Q: What does r2SCAN give for InGe₂NbO₈ in I-4m2, #119?
A: The maximum longitudinal piezoelectric coefficient e_33* is 0.91 C m⁻², the highest longitudinal piezoelectric charge constant d is 5.8 pC/N, the max. piezo charge constant d (shear mode) is 14.6 pC/N, the absolute value of the hydrostatic piezoelectric modulus d_h is 0.0 pC/N, the largest longitudinal piezoelectric voltage constant is 37.2 mV m/N and the maximum thickness-mode electromechanical coupling coefficient k_t² is 1.6 %.

Q: What does r2SCAN give for Ni3PtZn4 in Pmmm?
A: The spectral width of the indefinite-permittivity range is 0.00 eV and the mean imaginary part of the interband dielectric function from 800 to 2500 nm is 20.

Q: What does SevenNet-0+D3(BJ) (machine-learned potential) give for C18H12ClN3O3 in P-1?
A: The ΔH_f is -0.2 eV atom⁻¹.

Task: estimate the PET-OMAD-S (machine-learned potential) result for ordered Hf₀.₅Zr₀.₅O₂ in P-4m2, #115 (1 + 1 superlattice).
Answer: V/N 11 Å³ per atom

Q: What does r2SCAN give for SnRh₂Y₆ in Immm, #71?
A: The D(E_F) with spin-orbit interaction is 0.66 per eV per atom.

Q: What does r²SCAN with spin–orbit coupling give for holes in CuMg14AlO16 in Pmmm (remark: The undoped crystal's own electrons and holes change the coefficient by 10 μV/K or more up to 10¹⁸ per cm³ at 900 K, and the second set's often at heavier doping and lower temperature too. Those values hang on the gap, and on giving electrons and holes the same relaxation time. r2SCAN usually makes a gap too narrow. HSE06 gives these bands a gap of 2.64 eV)?
A: The thermoelectric power (TEP) at 900 K with doping of 1e+18 per cubic centimetre is 661 μV/K, the thermoelectric power (TEP) at 900 K with doping of 1e+19 per cubic centimetre is 548 μV/K, the thermoelectric power (TEP) at 900 K with doping of 1e+20 per cubic centimetre is 350 μV/K and the thermoelectric power (TEP) at 900 K with doping of 1e+21 per cubic centimetre is 141 μV/K.

Task: estimate the r²SCAN+rVV10 result for C2H7N9O3 in P-1.
Answer: number of 2p electrons per carbon atom in filled states 2.2, mean energy of the filled carbon 2p states measured from the valence band edge -6.40 eV, number of 1s electrons per hydrogen atom in filled states 0.4, mean energy of the filled hydrogen 1s states measured from the valence band edge -7.88 eV, number of 2p electrons per oxygen atom in filled states 4.7 and mean energy of the filled oxygen 2p states measured from the valence band edge -3.92 eV

Q: What does r²SCAN+rVV10 give for ordered RbK₀.₅Li₀.₅Te in Ibam, #72?
A: The V/N is 38 Å³ per atom.

Task: estimate the HSE06 result for ordered Sc₀.₆₂₅Ga₀.₃₇₅N in C222, #21.
Answer: calculated E_g 2.2 eV

Task: estimate the r2SCAN result for In₄Au₂Cu in R-3m, #166.
Answer: crystallographic density D_x 9.955 g/cm3, mean NN distance 2.689 Å, unit-cell parameter a 4.376 Å, c 27.67 Å and mean distance d_avg of the 8 nearest atoms from the Cu site 2.729 Å

Q: What does rev-vdW-DF2 give for Pt3TeSe4S in Cm?
A: The electronic density of states near the Fermi level (within about 0.4 eV) is 0.278 states/eV per atom and the E_mix (ref. Pt₃TeS₅ and Pt₃TeSe₅, both Cm) is 5.304 meV atom⁻¹.

Q: What does r2SCAN give for BiMg₂₃La₆ in Fm-3m, #225?
A: The shear modulus G is 23.0 GPa, the E is 57.8 GPa, the ν is 0.26, the crystallographic density D_x is 3.33 g/cm3, the inverse volume compressibility is 39.4 GPa and the Ranganathan–Ostoja-Starzewski anisotropy index is 0.37.

Q: What does HSE06 give for Cd₄CoPo₅ in I-4, #82?
A: The calculated E_g is 0.7 eV.

Task: estimate the DD-RSH-CAM result for ZnCd₂BeTe₄ in Cm, #8.
Answer: calculated E_g 2.1 eV

Q: What does r²SCAN with spin–orbit coupling give for holes in ZnGeAsP in I2₁2₁2₁, #24 (remark: The undoped crystal's own electrons and holes change the coefficient by 10 μV/K or more up to 10¹⁸ per cm³ at 900 K, and the second set's often at heavier doping and lower temperature too. Those values hang on the gap, and on giving electrons and holes the same relaxation time. r2SCAN usually makes a gap too narrow. HSE06 gives these bands a gap of 1.60 eV)?
A: The maximum power factor per unit relaxation time (PF/τ) for Seebeck magnitudes ≥ 100 μV/K at 300 K is 9.2 ×10¹⁰ W/(m K² s) and the maximum power factor per unit relaxation time (PF/τ) for Seebeck magnitudes ≥ 100 μV/K at 600 K is 36 ×10¹⁰ W/(m K² s).

Task: estimate the r2SCAN result for Na2NbO2(AsO4) in C2/c.
Answer: EFG V_zz (Nb) 13.1 ×10²¹ V/m², EFG asymmetry parameter η at the Nb site 0.64, magnitude of the Nb quadrupole coupling constant 102 MHz, highest NQR transition frequency for Nb 16.4 MHz, EFG V_zz (As) -7.04 ×10²¹ V/m² and EFG asymmetry parameter η at the As site 0.48

Task: estimate the r2SCAN result for Ag2CuF4 in C2/m.
Answer: shear modulus G 13.3 GPa, E 37.6 GPa, ν 0.41, crystallographic density D_x 6.55 g/cm3, inverse volume compressibility 52.6 GPa and Ranganathan–Ostoja-Starzewski anisotropy index 7.0

Q: What does HSE06 give for BaSrMgTe3 in Pnma?
A: The calculated smallest direct gap is 2.26 eV, the calculated electronic band gap E_g with SOC included is 2.01 eV and the calculated smallest same-k valence-to-conduction gap with SOC is 2.01 eV.

Q: What does r2SCAN give for CoTa₄As in I422, #97?
A: The shortest Co–As bond length is 2.50 Å and the shortest Ta–Co bond length is 2.64 Å.

Task: estimate the rVV10 result for CO₂-III (at 6 GPa).
Answer: V/N 11 Å³ per atom
As measured, CO2 (Pa-3) at ambient pressure has a volume of 14.82 Å³/atom (150 K, diffraction).

Task: estimate the r2SCAN result for perovskite LuLaO₃ (at 300 K).
Answer: median phonon MFP for thermal transport 35 nm, median heat-carrier speed 2.7 km s⁻¹ and median lifetime of heat-carrying phonons 12 ps

Task: estimate the r2SCAN result for TlFe2S2 in Cmcm.
Answer: Fe-projected spin moment magnitude from a calculation with spin-orbit coupling 2.93 Bohr magnetons

Task: estimate the r²SCAN+rVV10 result for C15H14N2O in P-1.
Answer: shortest H–N bond length 1.01 Å, shortest C–H bond length 1.08 Å, shortest C–O bond length 1.24 Å and minimum C–C interatomic distance 1.39 Å

Q: What does r2SCAN give for interstitial Cl in AlRuO4 in P21/c (remark: with the framework broken)?
A: The interstitial chlorine binding energy is -4.50 eV.

Task: estimate the HSE06 with spin–orbit coupling result for electron carriers in PtPbF₆ in R-3m, #166.
Answer: largest ratio of power factor to scattering time at 300 K 3.6 ×10¹⁰ W/(m K² s), largest ratio of power factor to scattering time at 600 K 14 ×10¹⁰ W/(m K² s) and largest ratio of power factor to scattering time at 900 K 30 ×10¹⁰ W/(m K² s)

Q: What does r2SCAN give for Sn₂In₂Ca in Cmcm, #63?
A: The number of 5s electrons per indium atom in filled states is 1.3, the occupied In 5s band center relative to the Fermi level is -4.90 eV, the number of 5p electrons per indium atom in filled states is 1.9, the occupied In 5p band center relative to the Fermi level is -3.54 eV, the number of 5s electrons per tin atom in filled states is 1.7 and the occupied Sn 5s band center relative to the Fermi level is -6.81 eV.

Q: What does HSE06+D3(BJ) give for ordered AuBr₁.₅Cl₀.₅ in Pm, #6 (at 8 GPa)?
A: The V/N is 21 Å³ per atom.

Q: What does r2SCAN give for WVTi in P-1, #2?
A: The V/N is 15 Å³ per atom.

Q: What does r2SCAN give for Rh₃RuLa₂ in P6₃/mmc, #194?
A: The ρλ product along the least favorable axis is 40.2 ×10⁻¹⁶ Ω m².

Task: estimate the r²SCAN+U result for NpCrNa₂O₆ in P2₁/c, #14.
Answer: E_above_hull 136 meV atom⁻¹ and crystallographic density D_x 6.08 g/cm3

Task: estimate the r²SCAN+U+rVV10 result for VKAsI₆ in P312, #149.
Answer: Curie–Weiss temperature -7.7 K

Task: estimate the r²SCAN+rVV10 with HSE06 band edges result for single-layer arsenene/TiN(100) (remark: this method failed a lab check: a barrier's change between two contacts, against spectra).
Answer: Schottky barrier to the conduction band 0.196 eV and Schottky barrier to the valence band 1.91 eV